Simulation summary

Zr8H9 (F-43m) / r2SCAN / V/N 12.7 Å3/atom
LiK2BO3 (C2) / PBE / V/N 14.1 Å3/atom [experiment: volume = 13.66 Å³/atom (diffraction)]
AlFe4Si3 (R3) / PBEsol / V/N 10.9 Å3/atom
FeHgCs2F6 (Fm-3m) / r2SCAN+U / V/N 18.6 Å3/atom
VNbCrO6 (Cmmm) / r2SCAN+U / V/N 10.5 Å3/atom
ceria (ceric oxide), -2% biaxial strain in the (001) plane / SevenNet-0 (machine-learned potential) / V/N 13.3 Å3/atom [experiment: unstrained CeO2 (Fm-3m): volume = 13.20 Å³/atom (diffraction)]
rock-salt calcium monotelluride / vdW-DF / V/N 34.2 Å3/atom [experiment: volume = 31.93 Å³/atom (diffraction)]
AlIn2Pt3 (P6/mmm) / r2SCAN / V/N 19.6 Å3/atom
Gd3RbS5 (Cmcm) / PBE / V/N 26.9 Å3/atom
D022-Ga3Ti, +1% biaxial strain in the (001) plane / rev-vdW-DF2 / V/N 15.8 Å3/atom [experiment: unstrained Ga3Ti (I4/mmm): volume = 15.75 Å³/atom (diffraction)]
α-thorium dicarbide / vdW-DF3-opt2 / V/N 15.4 Å3/atom [experiment: volume = 14.69 Å³/atom (diffraction)]
cadmium monoxide (CdO) (P63/mmc) / HSE06 / V/N 15.3 Å3/atom [experiment: CdO (Fm-3m): volume = 12.94 Å³/atom (diffraction)]
InLu3P (Pm-3m) / optB88-vdW / V/N 26.2 Å3/atom
Ag2GeMoO6 (R3) / r2SCAN / V/N 12.5 Å3/atom
AlGa2As3 (I-4m2), +1.5% uniaxial strain along [100] / PBEsol / V/N 23.2 Å3/atom
TaMo (Pm-3m) / PBE / V/N 16.8 Å3/atom
Sn3Ni2Lu12 (I4/mmm) / r2SCAN / V/N 25.2 Å3/atom
Zn2NCl (I-42d) / r2SCAN+D4 / V/N 16.2 Å3/atom
chromic arsenate (CrAsO4) (P-421m) / PBE+U / V/N 9.9 Å3/atom
rhombohedral antimony(III) iodide (R-3) / r2SCAN+rVV10 / V/N 41.1 Å3/atom [experiment: volume = 42.20 Å³/atom (diffraction)]
CaLiCl3 (R3c) / r2SCAN / V/N 23.4 Å3/atom
Co3NiS4 (C2) / r2SCAN / V/N 17.4 Å3/atom
Cs2TeI4Br2 (I4/mmm) / r2SCAN+rVV10 / V/N 41.6 Å3/atom
Ge5Si (P3m1) / Tersoff (force field) / V/N 22.2 Å3/atom